First-principles data

crystal & symmetry & system & functional & remark & mean atomic volume [A^3/atom] & experimental value \\
\hline
Cd₂Cs₂SPo₂ & #12 & - & DFT-r2SCAN & - & 39.9 & - \\
Bi₁₄O₃₄S₅ & #5 & - & DFT-r2SCAN & - & 15.4 & - \\
Fe₅MnZr₆ & #71 & - & DFT-r2SCAN & - & 17.1 & - \\
Cu2SnS3 & Imm2 & at 6 GPa & DFT-PBEsol & - & 18.3 & Cu2SnS3 (Cc) at ambient pressure: volume = 20.06 Å³/atom (293 K, diffraction) \\
HgAu₂SiSe₄ & #31 & - & PET-OMAD-S (machine-learned potential) & - & 24.5 & - \\
Ga₂NiO₄ & #91 & - & r²SCAN+U & - & 10.1 & - \\
LaTlK₂I₆ & #146 & - & r²SCAN+rVV10 & - & 47.6 & - \\
Ni₇Mn & #225 & - & DFT-HSE06 & - & 11.3 & - \\
LuHAt2 & P63/mmc & at 2 GPa & HSE06+D3 & - & 25.6 & - \\
AgCuCo₆ & #25 & at 7.5 GPa & EAM (force field) & - & 11.6 & - \\
Ru₃TiBa₄O₁₂ & #166 & at 2.5 GPa & DFT-PBEsol & doubtful & 12.9 & - \\
SrK₄P₂S₈ & #72 & - & r²SCAN+rVV10 & - & 25.6 & - \\
orthorhombic ZnCu₂GeS₄ & - & - & DFT-r2SCAN & - & 18.5 & - \\
AlGaO₃ & #11 & - & DFT (LDA) & - & 10.4 & - \\
Sn₃Mn & #2 & - & DFT-r2SCAN & - & 24.2 & - \\
TaNaN₂ & #122 & - & PET-MAD-S 1.6 (machine-learned potential) & - & 15.8 & - \\